Computed values

compound, symmetry, case, theory, remark, result, measured
Be2MnO3, Cmc2_1, -, r2SCAN, -, density 3.95 g/cm³; energy above competing phases 50 meV/atom; cohesive energy 5.79 eV/atom, -
zinc monoselenide, -, +2% (111) biaxial strain, Stillinger-Weber (force field), -, "energy relative to the unstrained cell 6.613 meV/atom; mean in-plane stress, positive in tension 2.387 GPa", -
TaCo2Al, P4/mmm, -, PBEsol, -, resistivity at 300 K 17.5 μΩ cm, -
ordered Mg0.5Hg0.5S, P-4m2, -1% (001) biaxial strain, PBEsol, -, volume 23.8 Å³ per atom, -
LuCoNi2B2, P6/mmm, -, r2SCAN, -, bulk modulus 220 GPa, -
BaZn, Pm-3m, -, PBEsol with the coupling to phonons, -, Sommerfeld coefficient γ 5.08 mJ/(mol K²), -
aluminium arsenide, -, -1.5% (001) biaxial strain, GW (G0W0@PBE), -, calculated band gap 1.89 eV, "unstrained AlAs (zincblende, F-43m): band gap = 2.15 eV (300 K, indirect)"
LiPt5, P6/mmm, -, WC+SOC, -, density of states within about 0.2 eV of the Fermi level 0.728 states/eV per atom, -
Ba2Fe5O10, R-3m, -, r2SCAN, -, energy of formation -1.95 eV per atom, -
rocksalt hafnium(IV) carbide, Fm-3m, strained +4.5% in shear between [001] and [110], PW91, -, density of states within about 0.2 eV of the Fermi level 0.144 states/eV per atom, -
Cu2As, P4/nmm, -, r2SCAN, -, energy of formation 0.01 eV per atom, -
3R-WS2, R3m, -, "r2SCAN, of the electrons alone, at long wavelengths", -, birefringence 1.307; refractive index 3.272, "WS2 (P63/mmc): size of the birefringence = 1.31 (roughly, optically negative, for light of 1,550 nm, by spectroscopic ellipsometry, on exfoliated multilayer flakes), refractive index = 3.75 (at 1550 nm, in the basal plane, spectroscopic ellipsometry)"
6H-cadmium diiodide, P-3m1, "2D sheet, number of layers: 3", PET-OMat-S+D3(BJ) (machine-learned potential), -, cleavage energy 0.22 J/m², -
KBiO2, C2/c, -, rev-vdW-DF2, -, net moment 0.00 μB per atom, -
ScAuGa, P6_3mc, -, PET-OMat-S (machine-learned potential), without LO-TO splitting, top optical phonon 242 cm⁻¹, -
PbZn2S3, Pmn21, -, HSE06, -, calculated band gap 2.43 eV, -
Th2GeO2, P-3m1, -, r2SCAN, -, density 9.46 g/cm³; energy above competing phases 142 meV/atom; cohesive energy 7.03 eV/atom, -
InAlPAs, R3m, "-1.5% biaxial strain in the (0001) plane, other dimensions held", SevenNet-l3i5 (machine-learned potential), -, lowest optical phonon at the zone centre (negative if imaginary) 73.67 cm⁻¹, -
Ge3Si, P3m1, -3% biaxial strain in the (0001) plane, PET-OMat-S+D3(BJ) (machine-learned potential), -, "energy relative to the unstrained cell 23.01 meV/atom; mean in-plane stress, positive in tension -5.797 GPa", -
CsSrH3, Pm-3m, -, DD-RSH-CAM with spin-orbit coupling, -, calculated excess of the least direct gap over the band gap by DD-RSH-CAM 0.00 eV, -
zincblende beryllium telluride, -, +1.5% (001) biaxial strain, PBE, -, mean electronic relative permittivity 7.512; long-wavelength refractive index (mean over directions) 2.741; birefringence (extraordinary less ordinary index) -0.034, "unstrained BeTe (F-43m): refractive index = 2.65 (at 589 nm); unstrained BeTe (zinc blende, F-43m): electronic permittivity = 7 (298 K, infrared reflection)"
HgIn2S4, I-4, -, r2SCAN, -, density 5.05 g/cm³; energy above competing phases 40 meV/atom; cohesive energy 3.04 eV/atom, "HgIn2S4 (spinel, Fd-3m): density = 5.815 g/cm³ (calculated from lattice parameter, X-ray density)"
Be5CN2, P6_3mc, -, r2SCAN, -, density 2.58 g/cm³; cohesive energy 5.31 eV/atom, -
dicobalt silicide, Pnma, -, r2SCAN, -, bulk modulus 237 GPa, -